SrBi2O(BO3)2 (P63/m) by r²SCAN+SOC → r2SCAN gap with the coupling 2.75 eV
CaZnF4 (P21/c) by r²SCAN+SOC → r2SCAN gap with the coupling 5.62 eV
Na2In2SeS3 (C2) by r²SCAN+SOC → r2SCAN gap with the coupling 2.34 eV [experimental value: NaInS1.5Se0.5 (alloy, R-3m): band gap = 2.89 eV (optical reflectance)]
Ba2TeSe5 (Cm) by r²SCAN+SOC → r2SCAN gap with the coupling 0.62 eV
Cs2PdH2 (I4/mmm) by r²SCAN+SOC → r2SCAN gap with the coupling 1.61 eV
Rb2Li3GaO4 (Ibam) by r²SCAN+SOC → r2SCAN gap with the coupling 4.39 eV
Ca3Ga2P4 (C2/c) by r²SCAN+SOC → r2SCAN gap with the coupling 1.30 eV
AgBS2 (R3c) by r²SCAN+SOC → r2SCAN gap with the coupling 2.29 eV